Computed values

Fr2CdTe2 (space group Ibam) (in the unit cell of Fr2ZnTe2) was studied in GGA-PBEsol, where its static dielectric constant equals 9.
NaYOsH6 (space group F-43m) (at 4 GPa) was studied in r²SCAN, where its static dielectric constant equals 10.
CTGS (CTGS) was studied in r²SCAN, where its static dielectric constant equals 24. Experimentally, it has a static permittivity of 16.29 (in the basal plane, 295 K, free).
Within GGA-PBEsol, ordered Cs2Se0.5S2.5 (space group Cm) (in the unit cell of Fr4SeS5) (remark: doubtful) is found to have a static dielectric constant of 8.
BaMnFeF7 (space group P21/c) was studied in r²SCAN+U and HSE06, where its static dielectric constant equals 11.
In2HfF6 (space group P-3m1) was studied in r²SCAN and r²SCAN+rVV10, where its static dielectric constant equals 29.
CuHgScTe3 (space group Cm) was studied in GGA-PBEsol (remark: doubtful), where its static dielectric constant equals 17.
Sr6Y2Al4O15 (space group C2) was studied in r²SCAN, where its static dielectric constant equals 17.
Within r²SCAN and r²SCAN+rVV10, AsS2 (space group C2) is found to have a static dielectric constant of 10.
CaLa2CrO6 (space group P-1) was studied in r²SCAN+U and HSE06, where its static dielectric constant equals 34.
Within GGA-PBEsol, YInF4 (space group C2/c) (in the unit cell of ScInF4) is found to have a static dielectric constant of 26.
LiAg3TiSe4 (space group P-43m) was studied in GGA-PBEsol, where its static dielectric constant equals 11.
Within r²SCAN, brucite (magnesium hydroxide) is found to have a static dielectric constant of 7. Experiment gives Mg(OH)2 (P-3m1) a static permittivity of 8.9 (brucite).
Na2LaBiSe4 (space group P2/m) was studied in GGA-PBEsol, where its static dielectric constant equals 26.
NiTiF6 (space group R-3) was studied in r²SCAN+U and HSE06, where its static dielectric constant equals 7.
Within r²SCAN and HSE06, gadolinium pyrosilicate (space group P21/c) is found to have a static dielectric constant of 13.
K2CrH2F8 (space group P21/c) was studied in r²SCAN+U and HSE06, where its static dielectric constant equals 5.
Within r²SCAN, K2NiF4-type Sr2HfO4 is found to have a static dielectric constant of 66.
Within r²SCAN+U and HSE06, Sr2Ni(SeO3)2Cl2 (space group P21/c) is found to have a static dielectric constant of 10.
inverse spinel magnesium gallate (space group Imma) was studied in r²SCAN, where its static dielectric constant equals 10. Experiment gives MgGa2O4 (spinel, Fd-3m) a static permittivity of 9.3 (maximum value among ceramics).
Sr2ZrO4 (space group Pbam) was studied in r²SCAN, where its static dielectric constant equals 26.
Within r²SCAN+U and HSE06, iron aluminate (space group I41/amd) is found to have a static dielectric constant of 11.
Within GGA-PBEsol, sodium tin trichloride (space group R3c) is found to have a static dielectric constant of 16.
sodium metathioborate (space group R-3c) was studied in r²SCAN, where its static dielectric constant equals 9.
LaGaO3 (space group P63/mmc) was studied in r²SCAN+D3(BJ), where its static dielectric constant equals 47. In experiments on LaGaO3 (Pnma), the static permittivity is 25 (single crystal).
Within r²SCAN, indium oxide (space group R-3) ([11-20], [1-100] shear strain component = +0.75%) is found to have a static dielectric constant of 11.
Within r²SCAN, Ga3PSe3 (space group Pmn21) is found to have a static dielectric constant of 11.
Within r²SCAN, double perovskite Ba2ScNbO6 (space group Fm-3m) is found to have a static dielectric constant of 48. Experimentally, Ba2ScNbO6 (phase not stated) has a static permittivity of 35.7 (ceramic, microwave).
cadmium gallate (space group P-42m) was studied in GGA-PBEsol, where its static dielectric constant equals 8.
Within r²SCAN, CaPt3O6 (space group Cmmm) is found to have a static dielectric constant of 15.
silver indium telluride (space group Pna21) was studied in r²SCAN and r²SCAN+rVV10, where its static dielectric constant equals 11. Measurements on AgInTe2 (I-42d) find a static permittivity of 16.1 (298 K).
Within GGA-PBEsol, CaSb2O6 (space group C2/m) is found to have a static dielectric constant of 11.